Calculated properties

r²SCAN predicts that IrPtZnGa [Pmmm] has a ΔEf of -0.50 eV/atom. r²SCAN predicts that LaCrOS2 [Pnma] has a one-dimensional r.m.s. amplitude of vibration of lanthanum atoms at 298 K of 0.074 angstrom, a one-dimensional r.m.s. amplitude of vibration of chromium atoms at 298 K of 0.070 angstrom, a one-dimensional r.m.s. amplitude of vibration of oxygen atoms at 298 K of 0.079 angstrom and a one-dimensional r.m.s. amplitude of vibration of sulfur atoms at 298 K of 0.079 angstrom. r²SCAN gives MgCd3Ir4Rh4Al4 [P-43m] a mixing energy relative to MgIrRhAl and CdIrRhAl in the F-43m structure of 1.368 meV per atom. r2SCAN+U shifted to the HSE06 gap gives Li2HgMnCl6 [R3] an ordinary refractive index at 589 nm of 1.95 and a n (E ∥ c, λ = 589 nm) of 1.93. r²SCAN gives V12Co3Ni [Pmmm] a G-modulus of 115 GPa, a Young's modulus (Y) of 295 GPa, a Poisson coefficient of 0.28, a density ρ of 7.13 g/cc, a bulk modulus −V(∂P/∂V) of 225 GPa and a universal anisotropy factor AU of 0.28. PET-OMat-S (machine-learned potential) gives AgHg2GaS4 [I-42m] (biaxially strained by +2% in the (001) plane, cell otherwise fixed) a lowest zone-center optical phonon frequency (negative if imaginary) of 28.45 1/cm. r²SCAN gives Ca2MgIn6 [P6/mmm] an In–In nearest-neighbor distance of 2.88 angstrom, a nearest-neighbour bond length d(Mg–In) of 3.38 angstrom and a nearest-neighbour bond length d(Ca–In) of 3.42 angstrom. r²SCAN gives SrAu2S4 [I4_1/a] a Fröhlich α (electrons) of 0.713, an electron-polaron binding energy Eb of 14 meV, a polaron effective mass m*p (electron) of 1.2 m₀, a Fröhlich α (holes) of 0.908, a hole polaron stabilization energy of 18 meV and a hole polaron effective mass of 1.9 m₀. r²SCAN predicts that La3Ir4Zn7 [C2/m] has a product of resistivity and electron mean free path along the least favourable axis of 37.0 ×10⁻¹⁶ Ω m². r2SCAN+rVV10 gives C6H11O5N [P1] a N 2p orbital occupancy per atom of 3.6 and a mean energy of the filled nitrogen 2p states measured from the valence band edge of -6.85 eV. r2SCAN+rVV10 predicts that RbTlSnS2 [C2/m] has a volume of 31.4 Å3/atom. GGA-PBEsol gives Cu6MoO8 [Pm-3] (-2.4% [110] uniaxial strain) a volume of 10.7 Å3/atom. r2SCAN with spin–orbit coupling predicts that holes in ErS2 [P4/nmm] (remark: The undoped crystal's own electrons and holes change the coefficient by 10 μV/K or more up to 10²⁰ per cm³ at 300 K, up to 10²¹ at 600 K and up to 10²¹ at 900 K, and the second set's often at heavier doping and lower temperature too. Those values hang on the overlap, and on giving electrons and holes the same relaxation time. r2SCAN can close a real gap) has a Seebeck coefficient α for a doping density of 1e+18/cm³ at 600 K of 1 uV/K, a Seebeck coefficient α for a doping density of 1e+19/cm³ at 600 K of 1 uV/K, a Seebeck coefficient α for a doping density of 1e+20/cm³ at 600 K of 1 uV/K and a Seebeck coefficient α for a doping density of 1e+21/cm³ at 600 K of 0 uV/K. r²SCAN predicts that CeRhSi2 [Cmcm] has a density ρ of 6.71 g/cc. HSE gives a (11-1) slab of Ba2LaNbO6 [C2/m] (terminated by O over 2 Ba, from the bulk band edges) a surface ionization potential of 4.70 eV. the RPA on the bulk modulus (on r2SCAN's orbitals) gives Ti3BO [Cmcm] a bulk modulus in the random-phase approximation of 200 GPa. revM11 gives MgZnO2 [P4/nmm] (+3% uniaxial strain along [100], other dimensions held) a calculated smallest direct gap of 10.43 eV. When MgZnO2 (alloy, P63mc) is measured, the band gap is 4.5 eV (film). r²SCAN predicts that MgZn4InAlO8 [P2_1/c] has a net spin moment of 0.00 Bohr magnetons per atom. GGA-PBEsol predicts that Sr substituting for Rb in RbAgC2 [P4/mmm] (1 in 8) has a substitution energy E_sub of -0.70 eV. r²SCAN predicts that LaZn2Si2 [I4/mmm] has a density of states at the Fermi energy of 0.35 per eV per atom. r²SCAN gives MgHf6Rh5 [Immm] a ħω_p (intraband, unscreened) of 3.11 eV, a minimum Drude plasma frequency over polarization directions of 2.48 eV, a lowest plasmon energy of 13.27 eV, a plasmonic quality factor −ε1/ε2 at 633 nm of 0.17, a solar-weighted absorptance of an optically thick sample of 41 % and a fraction of daylight transmitted by a 10-nm-thick film of 34 %. r²SCAN gives La2PdAl10 [I4/mmm] a La 5d orbital occupancy per atom of 2.2, an occupied La 5d band center relative to the Fermi level of -2.66 eV, a La 4f orbital occupancy per atom of 0.2, an occupied La 4f band center relative to the Fermi level of -1.45 eV, a Pd 4d orbital occupancy per atom of 9.3 and an occupied Pd 4d band center relative to the Fermi level of -4.64 eV. r²SCAN predicts that an indium-site vacancy in bixbyite In2O3 has a (−3/0) charge transition level above the VBM of 1.30 eV. r²SCAN predicts that CaLa2Si6 [P6/mmm] has an Im ε_inter at ħω = 3 eV of 8.8 and an Im ε_inter at ħω = 5 eV of 8.3. r2SCAN+rVV10 gives K3TeI7 [Cm] a K 3p orbital occupancy per atom of 6.0, a mean energy of the filled potassium 3p states measured from the valence band edge of -13.07 eV, a Te 5s orbital occupancy per atom of 2.0, a mean energy of the filled tellurium 5s states measured from the valence band edge of -11.43 eV, a Te 5p orbital occupancy per atom of 3.3 and an I 5p orbital occupancy per atom of 5.4. r²SCAN gives ordered Rb0.5Li0.5TbS2 [Cmcm] an absolute value of the nuclear quadrupole coupling constant of lithium of 0.075 MHz and a position of the highest-frequency peak in the lithium NQR spectrum of 0.038 MHz. r2SCAN with HSE06 band edges gives a strontium-site vacancy in Sr2ZnO3 [Pnma] (4c site (0.22, 0.25, 0.95)) a no-phonon line energy for electron trapping by the defect in charge state -1 of 3.07 eV, a Franck-Condon shift dFC for capture of an electron by a center of charge -1 of 0.90 eV, a mean phonon energy Eph for capture of an electron by the -1 charge state of 46 meV, a lower bound on the HR factor for electron capture at charge -1 of 19.5, a classical electron capture barrier ΔEb (initial charge -1) of 1.30 eV and a PL band maximum ħω_max for radiative capture of a CBM electron in charge state -1 of 2.17 eV. r²SCAN gives Y3Pd12Ga [P4/mmm] an Y 4d PDOS at EF (states/eV/Y atom) of 0.42, a Pd 4d PDOS at EF (states/eV/Pd atom) of 0.47, a Ga 4s PDOS at EF (states/eV/Ga atom) of 0.15 and a Ga 4p PDOS at EF (states/eV/Ga atom) of 0.21. SCAN+rVV10 gives MgSiO3 post-perovskite (-2% [010] uniaxial strain) a volume of 7.9 Å3/atom. Experimentally, unstrained MgSiO3 (Pbca) has a volume of 10.40 Å³/atom (diffraction). r2SCAN+U and HSE06 gives TiV3O8 [Cc] a maximum polar LO phonon wavenumber of 981 1/cm. r²SCAN gives Ti4Ru3Al [Pmmm] an elastic stiffness constant C44 of 50.0 GPa, an elastic stiffness constant C55 of 104 GPa and an elastic stiffness constant C66 of 105 GPa. PET-OMat-S (machine-learned potential) predicts that Ti2MnIr2NiAl2 [P-4m2] has a VRH shear modulus G of 87.45 GPa, a Hill Young's modulus EH of 228.9 GPa, a C11 of 330.6 GPa, a C12 of 108.2 GPa, a C13 of 160.6 GPa and a C33 of 274.8 GPa.